Mg2Cd4Se5Te [P3m1], Be substituting for Mg (next to 3 Se and 1 Te), 1 in 8 by r2SCAN => calculated largest energy gap near the Fermi level 0.767 eV, calculated occupied-unoccupied gap 0.767 eV
Na2SO3 [P-3], neutral point defect O_i, 36-atom host supercell by HSE06 => calculated largest energy gap near the Fermi level 6.620 eV, calculated occupied-unoccupied gap 6.620 eV
α-MoO3 [Pnma], Au substituting for Mo, 12.5% Au by HSEsol => calculated largest energy gap near the Fermi level 1.776 eV, calculated occupied-unoccupied gap 1.776 eV, total spin magnetic moment of the cell 1 Bohr magnetons, highest spin moment of any atom 0.881 Bohr magnetons [experiment: undoped MoO3 (Pnma): band gap = 2.9 eV]
Na2Ga2GeS6 [Fdd2], neutral point defect Na_i, 44-atom host supercell by PBEsol => calculated largest energy gap near the Fermi level 2.133 eV, calculated occupied-unoccupied gap 0.190 eV [experiment: undoped Na2Ga2GeS6 (orthorhombic, Fdd2): band gap = 3.1 eV]
CdGe2O5 [P-1], point defect Bi_Cd, site fraction 1/4 by HSE06 => calculated largest energy gap near the Fermi level 3.570 eV, calculated occupied-unoccupied gap 0.000 eV
Li4SrAs2 [R-3m], Si substituting for As, 1 in 14 by HSE06 => calculated largest energy gap near the Fermi level 1.223 eV, calculated occupied-unoccupied gap 0.000 eV
beta-B3Si by r2SCAN => calculated largest energy gap near the Fermi level 1.541 eV, calculated occupied-unoccupied gap 1.541 eV [experiment: band gap = 2.0 eV (diffuse reflectance)]
cesium copper fluoride (Cs3CuF6) [P-1] by PBE0 (remark: doubtful) => calculated largest energy gap near the Fermi level 4.503 eV
Ba2ZrTiO6 [Fm-3m] by r2SCAN+D3(BJ)-ATM => calculated largest energy gap near the Fermi level 2.808 eV, calculated occupied-unoccupied gap 2.808 eV [experiment: Ba2ZrTiO6 (alloy, Pm-3m): band gap = 3.3 eV (diffuse reflectance)]
AgNO3 [R-3c], point defect Cd_Ag, site fraction 1/6 by HSE06 => calculated largest energy gap near the Fermi level 3.046 eV, calculated occupied-unoccupied gap 0.000 eV
Ga8P5Sb3 [R3], neutral Sb-on-Ga antisite (next to 4 P), 32-atom cell by HSE06 => calculated largest energy gap near the Fermi level 0.439 eV, calculated occupied-unoccupied gap 0.439 eV
HfSn2S3Se3, neutral Sn-on-Se antisite (next to 2 Hf and 1 Sn) in a sheet, 27-atom cell by HSE06 => calculated largest energy gap near the Fermi level 0.948 eV, calculated occupied-unoccupied gap 0.245 eV
15R-SiC [R3m], Mo substituting for Si (site 5 of 5), 5% Mo by r2SCAN => calculated largest energy gap near the Fermi level 0.863 eV, calculated occupied-unoccupied gap 0.296 eV [experiment: undoped SiC (15R, R3m): band gap = 2.9 eV (300 K)]
magnesium copper aluminum selenide (Mg2CuAlSe4) [I-42m], point defect Fe_Mg, site fraction 1/8 by HSE06 => calculated largest energy gap near the Fermi level 2.631 eV, calculated occupied-unoccupied gap 2.631 eV, total spin magnetic moment of the cell 4 Bohr magnetons, highest spin moment of any atom 3.549 Bohr magnetons
barium lanthanum copper sulfide (BaLaCuS3) [Pnma], point defect Cl_S (site 1 of 3), site fraction 1/24 by HSE06 => calculated largest energy gap near the Fermi level 1.868 eV, calculated occupied-unoccupied gap 0.000 eV
Ge by HSE06 => calculated largest energy gap near the Fermi level 0.985 eV, calculated occupied-unoccupied gap 0.985 eV
K2Y4Cu4Se9 [C2/m] by LDA => calculated largest energy gap near the Fermi level 0.572 eV, calculated occupied-unoccupied gap 0.572 eV
Ge3Si [Cmcm] by r2SCANh+SOC => calculated largest energy gap near the Fermi level 0.860 eV, calculated occupied-unoccupied gap 0.860 eV
CaYO2Cl [C2/m] by HSE06 => calculated largest energy gap near the Fermi level 5.549 eV, calculated occupied-unoccupied gap 5.549 eV
γ-Ge3N4 [Fd-3m], point defect Re_Ge (6-fold site), site fraction 1/12 by HSE06 => calculated largest energy gap near the Fermi level 1.354 eV, calculated occupied-unoccupied gap 1.354 eV, total spin magnetic moment of the cell 3 Bohr magnetons, highest spin moment of any atom 1.739 Bohr magnetons
CrFeSi [F-43m] by HSE06 => calculated largest energy gap near the Fermi level 0.768 eV, calculated occupied-unoccupied gap 0.768 eV
calcium bismuth oxide (CaBi2O4) [C2/m] by GW (G0W0@HSE06) => calculated largest energy gap near the Fermi level 3.174 eV, calculated occupied-unoccupied gap 3.174 eV
Ca3SbBr3 [Pm-3m], neutral point defect V_Br, 28-atom host supercell by DD-RSH-CAM => calculated largest energy gap near the Fermi level 1.486 eV, calculated occupied-unoccupied gap 1.421 eV, total spin magnetic moment of the cell 1 Bohr magnetons, highest spin moment of any atom 0.039 Bohr magnetons
Mg2SiO4 [P-3m1], Sn substituting for Si, 25% Sn by HISS => calculated largest energy gap near the Fermi level 6.202 eV, calculated occupied-unoccupied gap 6.202 eV [experiment: undoped Mg2SiO4 (forsterite, Pnma): band gap = 7.8 eV]
geikielite (MgTiO3), point defect Sn_Ti, site fraction 1/8 by r2SCAN => calculated largest energy gap near the Fermi level 4.028 eV, calculated occupied-unoccupied gap 4.028 eV [experiment: undoped MgTiO3 (geikielite, R-3): band gap = 3.7 eV]
ordered Cd0.125Zn0.875Te [P3m1], neutral point defect V_Te (site 4 of 8), 48-atom host supercell by SOGGA11 => calculated largest energy gap near the Fermi level 1.457 eV, calculated occupied-unoccupied gap 1.457 eV
calcium cadmium arsenide (Ca2CdAs2) [Cmc21] by PBEsol => calculated largest energy gap near the Fermi level 0.913 eV, calculated occupied-unoccupied gap 0.913 eV [experiment: band gap = 1.0 eV (UV/vis absorption)]
In3AlAs4 [Pm] by HSE06 => calculated largest energy gap near the Fermi level 0.874 eV, calculated occupied-unoccupied gap 0.874 eV
MgSc2MnO6 [R-3] by HSE06 => calculated largest energy gap near the Fermi level 4.038 eV, calculated occupied-unoccupied gap 4.038 eV, highest spin moment of any atom 2.749 Bohr magnetons
CaV2O5 [P21/m] by PBE0-1/3 (remark: doubtful) => calculated largest energy gap near the Fermi level 5.373 eV
wurtzite-stannite Cu2ZnGeS4, point defect Br_S (site 2 of 3), site fraction 1/16 by r2SCAN (remark: doubtful) => calculated largest energy gap near the Fermi level 0.341 eV [experiment: undoped Cu2ZnGeS4 (orthorhombic, Pmn21): band gap = 2.1 eV]
CdAlAsSe [R3m], point defect Ga_Al, site fraction 1/7 by HSE06 => calculated largest energy gap near the Fermi level 1.826 eV, calculated occupied-unoccupied gap 1.826 eV